Calculated properties

Crystal & Space group & System & Theory & Remark & Result & lab value \\
\hline
orthorhombic Sc₃AlAsS₃ & Immm, #71 & - & PET-OMAD-S (machine-learned potential) & - & formation energy -1.50 eV/atom & - \\
trigonal Ga₃NPAs & P3m1, #156 & S_As (site 1 of 2), 1 out of 8 & r2SCAN+rVV10 & doubtful: the moment doesn't fit the electron count, so bands are partly filled on this k-mesh & net spin moment of the cell 0.556 μB; largest spin moment on one atom 0.036 μB & - \\
trigonal silver magnesium iridium fluoride (AgMgIrF₆) & P-31c, #163 & - & r2SCAN & - & electron effective mass 0.62 m_e & - \\
orthorhombic strontium manganese sulfide (Sr₂MnS₃) & Pnma, #62 & T/K = 300 & r2SCAN & - & lattice thermal conductivity within one 100 nm grain (a) 1.5 W/(m K); lattice thermal conductivity within one 100 nm grain (b) 2.4 W/(m K); lattice thermal conductivity within one 100 nm grain (c) 1.0 W/(m K) & - \\
monoclinic Mg₃La₂LuN₃O₃ & C2/m, #12 & - & r2SCAN & - & mean distance from the La site to its 6 nearest neighbours 2.564 Å & - \\
Li2TaNbO6 & Amm2 & - & r2SCAN & - & hole mass (harmonic mean over directions) 3.183 m_e & - \\
orthorhombic Mg-Cu-Zn compound Mg₃CuZn₂ & Cmcm, #63 & - & r2SCAN & - & electrons outside the atoms per formula unit 0.20 & - \\
1T-HfSe2 & P-3m1 & N on Se's site & HSE06 & - & transition level above valence band (0/-1) 0.01 eV; transition level below conduction band (0/-1) 1.16 eV & - \\
LaY2Cu & P4/mmm & - & r2SCAN & - & field gradient Vzz (Cu) 0.56 ×10²¹ V/m²; field gradient's asymmetry (Cu) 0.00; quadrupole coupling size (Cu) 2.98 MHz; highest NQR line (Cu) 1.49 MHz & - \\
trigonal Sn₂GeSi₅ & P3m1, #156 & -0.8% isotropic strain within the (0001) plane & PET-OMat-S (machine-learned potential) & - & lowest optical phonon at the zone centre (negative if imaginary) 45.41 cm⁻¹ & - \\
tetragonal Cr₄AsP & P4/nmm, #129 & 2:2 superlattice & PBEsol & not the ground state & formation energy 0.12 eV/atom & - \\
fluorite-type calcium fluoride & - & Frenkel defect on the F sublattice & r2SCAN & - & formation energy (far apart and fully charged) 2.50 eV & - \\
orthorhombic V-Ga-Sn compound V₁₂Ga₃Sn & Pmmm, #47 & - & LDA & - & density of states within about 0.4 eV of the Fermi level 1.394 states/eV per atom & - \\
tetragonal VO₂ (vanadium dioxide) & I4/m, #87 & - & r2SCAN+U & - & volume 11.3 Å³/atom & VO2 (P21/c): volume = 9.84 Å³/atom (diffraction) \\
rhombohedral thorium plutonium bromide (ThPuBr₆) & R-3, #148 & - & r2SCAN+rVV10 & - & magnetisation 0.25 T & - \\
rhombohedral CdIn₄P₄Se & R3m, #160 & electrons as charge carriers & r2SCAN with spin–orbit coupling & - & Seebeck coefficient at 600 K (doping 1e+18 per cm³) -273 μV/K; Seebeck coefficient at 600 K (doping 1e+19 per cm³) -112 μV/K & - \\